First-principles data

HSE06 predicts that LaSnOS2 (P4/nmm) has a calculated Eg of 0.00 eV. HSE06 predicts that C8H4Cu2IN5 (C2/c, monoclinic) has a calculated Eg of 2.57 eV. HSE06 predicts that LaAgZnAs2 (P3m1, trigonal) has a calculated Eg of 0.79 eV. HISS gives BaMg2SeS2 (Immm) (-3% uniaxial strain along [001]) a calculated Eg of 3.05 eV. HSE06 gives PmRhTeO6 (P-31c, trigonal) (remark: 4f levels left out) a calculated Eg of 4.04 eV. HSE06 gives a (110) film of MgZrZn2 (about 9 Å thick, with In for the outermost Mg) a calculated Eg of 0.00 eV. HSE06 predicts that ordered Rb0.75K0.25TlCl2 (R-3m, rhombohedral) has a calculated Eg of 4.54 eV. HSE06 gives ordered Cd0.75Zn0.25Se (P-43m, cubic) a calculated Eg of 1.70 eV. HSE06 predicts that K2TaBr6 (Fm-3m, cubic) (-1.2% [110] uniaxial strain) has a calculated Eg of 0.00 eV. r2SCAN predicts that Sc2Mg (I4/mmm, tetragonal) has a calculated Eg of 0.00 eV. HSE06 gives AcFeO3 (Imma) a calculated Eg of 3.69 eV. HSE06 gives Li2EuSi (Pmmn, orthorhombic) a calculated Eg of 0.00 eV. an optimally tuned hybrid with spin-orbit coupling predicts that scheelite SrWO4 (structure from r2SCAN relaxation) has a calculated Eg of 7.07 eV. HSE06 gives orthorhombic GdCrO3 a calculated Eg of 4.40 eV. Experiment gives it a band gap of 3.21 eV (powder, UV-Vis diffuse reflectance). HSE06 gives LuTaS4 (P2/c, monoclinic) a calculated Eg of 1.75 eV. DD-RSH-CAM with spin-orbit coupling gives bismite (Bi2O3) a calculated Eg of 3.47 eV. Measurements on Bi2O3 (P21/c) find a band gap of 2.85 eV (α, monoclinic).